First-principles data

With r²SCAN+rVV10, we obtain for Pt5B2 (C2/c, No. 15) an E_f of -0.18 eV per atom.
With r2SCAN meta-GGA, we obtain for YSbSi2As8Te6 (P-1, No. 2) an E_f of -0.29 eV per atom.
Calculations on ZrZn6O8 (Fm-3m, No. 225) with RPA@r²SCAN yield an E_f of -1.92 eV per atom.
Calculations on Mo3VNb (Cmcm, No. 63) with r2SCAN meta-GGA yield an E_f of -0.10 eV per atom.
With r2SCAN meta-GGA, we obtain for Ca2Ni4AlSn3 (P-4m2) an E_f of -0.41 eV per atom.
Calculations on Cs3As (P63cm) with r²SCAN+rVV10 yield an E_f of -0.47 eV per atom.
Calculations on CaPt6B2 (P6/mmm) with mBEEF (remark: doubtful: it includes the strain energy of another functional's geometry) yield an E_f of -0.65 eV per atom.
With r²SCAN+rVV10, we obtain for PbSbTeSeI (R-3m, No. 166) an E_f of -0.43 eV per atom.
With DFT (PBEsol), we obtain for Ca2In2O5 (I-42m) an E_f of -2.11 eV per atom.
Calculations on Th2KCs3Te6 (C2/m, No. 12) with r²SCAN+rVV10 yield an E_f of -1.45 eV per atom.
Calculations on RhY6P2Se3 (C2/m, No. 12) with r2SCAN meta-GGA yield an E_f of -1.81 eV per atom.
Calculations on TaLa2KS4O2 (P-1, No. 2) with DFT (PBEsol) yield an E_f of -2.17 eV per atom.
Calculations on AlOCl (Pmmn, No. 59) with DFT (PBE) yield an E_f of -2.35 eV per atom. Experiment gives AlOCl (Pmmn) a formation enthalpy of -794.8 kJ/mol, or -2.746 eV/atom (powder, 298 K, solution calorimetry).
Calculations on Na2FeTcF8 (Cmmm) with r²SCAN+U yield an E_f of -2.71 eV per atom.
With PET-OMAD-S (machine-learned potential), we obtain for AuAgTa6 (P4/mmm, No. 123) an E_f of 0.05 eV per atom.
With r²SCAN+U, we obtain for Na2NiVF7 (Imma) an E_f of -2.91 eV per atom.